| Crystal | Symmetry | Case | Functional | Volume [Å³/atom] | measured |
|---|---|---|---|---|---|
| AgAl | Pm-3m | - | PBEsol | 16.2 | AgAl (R-3m): volume = 17.18 Å³/atom (diffraction) |
| MgAs2 | P21/m | - | MACE-MPA-0 (machine-learned potential) | 20.9 | - |
| Cs4Cu3F10 | C2/m | - | r2SCAN+U | 18.2 | Cs4Cu3F10 (P-1): volume = 18.43 Å³/atom (diffraction) |
| Au2Zn3 | Fdd2 | - | r2SCAN+rVV10 | 15.1 | - |
| Nb2MnCo3 | R-3m | - | r2SCAN | 13.2 | - |
| Sc3FeAl3Ge2 | P-62m | - | r2SCAN | 17.0 | - |
| NaCl-type AlSb | - | - | rev-vdW-DF2 | 23.8 | AlSb (F-43m): volume = 28.86 Å³/atom (diffraction) |
| Zr3HfZn4 | P4/mmm | - | MACE-MPA-0 (machine-learned potential) | 18.4 | - |
| Ti2TaSb | P4/mmm | - | PBEsol | 17.5 | - |
| ZrNi2Si2 | I4/mmm | (001)-plane biaxial strain: +2.4% | r2SCAN+SOC | 13.9 | unstrained ZrNi2Si2 (I4/mmm): volume = 13.61 Å³/atom (diffraction) |
| Tl4PoO | P21/m | - | r2SCAN+rVV10 | 30.8 | - |
| ScHfB4 | Immm | - | HISS | 9.8 | - |